First-principles data

DFT (r2SCAN) gives Ca3RhCu [Pmmn] a lightness (L*) of 78, an a* value of 0.00, a CIELAB b* (+ yellow, − blue) of 2 and a CIELAB chroma C* of 2.
DFT (r2SCAN) gives the 121Sb Mössbauer resonance in Sr₂Mn₃Sb₂O₂ [I4/mmm] a δ_IS (Sb, rel. to InSb) of 1.50 mm/s, a quadrupole coupling eQV_zz at the Sb site of -0.59 mm/s, an electric field gradient V_zz at Sb of 1.34 ×10²¹ V/m² and a Sb quadrupolar asymmetry parameter η_Q of 0.54.
r2SCAN + SOC gives HfPtSi [Pnma] (remark: The undoped crystal's own electrons and holes change the coefficient by 10 μV/K or more up to 10²⁰ per cm³ at 300 K, up to 10²¹ at 600 K and up to 10²¹ at 900 K, and the second set's often at heavier doping and lower temperature too. Those values, of which some even have their sign reversed, hang on the overlap, and on giving electrons and holes the same relaxation time. HSE06 gives these bands no gap) a σ_aa/τ at zero doping and T = 300 K of 14 ×10¹⁸ per Ω m s, a σ_aa/τ at zero doping and T = 600 K of 17 ×10¹⁸ per Ω m s, a σ_aa/τ at zero doping and T = 900 K of 21 ×10¹⁸ per Ω m s, an undoped electrical conductivity over relaxation time along the b axis at 300 K of 26 ×10¹⁸ per Ω m s, an undoped electrical conductivity over relaxation time along the b axis at 600 K of 33 ×10¹⁸ per Ω m s and an undoped electrical conductivity over relaxation time along the b axis at 900 K of 42 ×10¹⁸ per Ω m s.
DFT (r2SCAN) gives CdHg₄S₅ [Imm2] a crystal density of 6.891 g/cm^3, an average nearest-neighbor distance ⟨d_NN⟩ of 2.557 Å, a unit-cell edge length a of 4.189 Å, a lattice constant b of 20.92 Å, a length of lattice vector c of 5.912 Å and an average nearest-neighbor distance at the 4-coordinate S site of 2.563 Å.
DFT (r2SCAN) gives BeS [P6₃mc] a bulk modulus B_0 of 97 GPa. In the lab, BeS (F-43m) shows a bulk modulus of 105 GPa.
AM05 gives schafarzikite (FeSb₂O₄) a μ_spin(Fe) of 3.29 Bohr magnetons. Experimentally, it has an ordered moment of 3.8 μB (for Fe, 4.2 K, neutron powder diffraction).
r2SCAN+rVV10 gives Si(111) grown on Bi₂Te₃(0001) a shortest interatomic distance across the interface of 2.74 Å.
PET-OMat-S (machine-learned potential) gives NbRuRhPt [Pmmm] a minimum optical phonon frequency ω_min at the Γ point (imaginary modes negative) of 124.2 cm⁻¹.
DFT (r2SCAN) gives Fe₃IrP₂ [Pmc2₁] a formation energy from the elements of -0.3 eV/atom.
r2SCAN+rVV10 predicts that InSbS [C2/m] has an ω_max of 296 cm⁻¹, a highest zone-center longitudinal optical phonon frequency of 286 cm⁻¹, an average phonon frequency of 151 cm⁻¹, a Debye temperature θ_D from the average phonon frequency of 291 K, a width of the widest forbidden frequency range between phonon bands of 41 cm⁻¹ and a zero-point energy of 28.2 meV atom⁻¹.
DFT (r2SCAN) gives the La₂Ti₃O₉(101̄0) surface [P3̄c1] a surface IP of 6.7 eV.
DFT (r2SCAN) gives TiSi₂N₄ [R3̄m] a formation energy from the elements of -1.3 eV/atom.
DFT (r2SCAN) gives Sc₆Os₇Al₁₆ [Fm3̄m] an electric field gradient V_zz at Sc of 5.83 ×10²¹ V/m², a Sc quadrupolar asymmetry parameter η_Q of 0.00, a Sc quadrupolar coupling magnitude of 31.0 MHz and a highest ν_NQR(Sc) of 6.65 MHz.
r2SCAN+D3(BJ)-ATM predicts that AgTl₃As₂Se₂ [P4̄m2] has an atomic volume of 30 Å^3/atom.
DFT (r2SCAN) gives Sr2Cu2O5 [Pbam] a F_vib including zero-point energy at 50 K of 52 meV atom⁻¹, a F_vib including zero-point energy at 100 K of 50 meV atom⁻¹, a F_vib including zero-point energy at 200 K of 39 meV atom⁻¹, a F_vib including zero-point energy at 298 K of 19 meV atom⁻¹, a F_vib including zero-point energy at 600 K of -81 meV atom⁻¹ and a F_vib including zero-point energy at 1000 K of -271 meV atom⁻¹.
DFT (r2SCAN) predicts that Y₂NiAl₄Ge₂ [I4/mmm] has an Y 4d electron count per atom (filled states) of 2.3, a barycentre of the filled part of the Y 4d band referenced to the Fermi energy of -2.65 eV, a Ni 3d electron count per atom (filled states) of 8.9, a barycentre of the filled part of the Ni 3d band referenced to the Fermi energy of -3.19 eV, an Al 3p electron count per atom (filled states) of 2.1 and a barycentre of the filled part of the Al 3p band referenced to the Fermi energy of -4.44 eV.
DFT-PBEsol gives CdMnS₂ [Cm] (biaxially strained by -0.5% in the (100) plane) a distance from Cd to its farthest first-shell neighbor of 2.520 Å and a lattice strain perpendicular to the (100) planes of 0.494 %.
band alignment in G0W0 (on r2SCAN's bands) predicts that the CaEr₂Te₄(111) surface [P2/m] (remark: 4f levels left out) has an E_vac − E_VBM at the G0W0 level of 5.80 eV, a surface EA (G0W0) of 3.99 eV, a CBM energy above the H⁺/H₂ redox level at pH 7 (G₀W₀) of 0.04 eV, a hole driving force for water oxidation (G0W0, pH 7) of 0.54 eV and a lesser of the water reduction and oxidation margins at pH 7 from G_0W_0 band edges of the most stable face of 0.04 eV.
DFT (r2SCAN) predicts that RhAsTe [P2₁3] has a static ε_r of 27.
r2SCAN+rVV10 predicts that the (100) surface of Sc4As2O [I4/mmm] has a workfunction of 3.3 eV.
r2SCAN + SOC gives SrBi₂S₄ [Pnma] a valence-band spin splitting of 0.00 meV, a k-linear spin-splitting coefficient of the valence band of 0.00 eV Å, a SOC-induced conduction-band spin splitting of 0.00 meV and a spin-splitting parameter α of the conduction band of 0.00 eV Å.
DFT (r2SCAN) predicts that MgGa₂Al₂ [I4/mmm] has an elastic tensor component C11 of 82.8 GPa, an elastic tensor component C12 of 78.8 GPa, an elastic tensor component C13 of 28.1 GPa, an elastic tensor component C33 of 187 GPa, an elastic tensor component C44 of 31.2 GPa and an elastic tensor component C66 of 8.3 GPa.
r2SCAN+rVV10 with HSE06 band edges predicts that Fm-3m NaCl(100) on F-43m AlAs(100) has a valence band offset ΔE_v (positive if lower in AlAs) of -4.18 eV and a conduction band offset ΔE_c (positive if lower in AlAs) of 0.52 eV.
r2SCAN+rVV10 predicts that Sc₂AsSe [P6₃/mmc] has a bulk modulus B_0 of 92 GPa.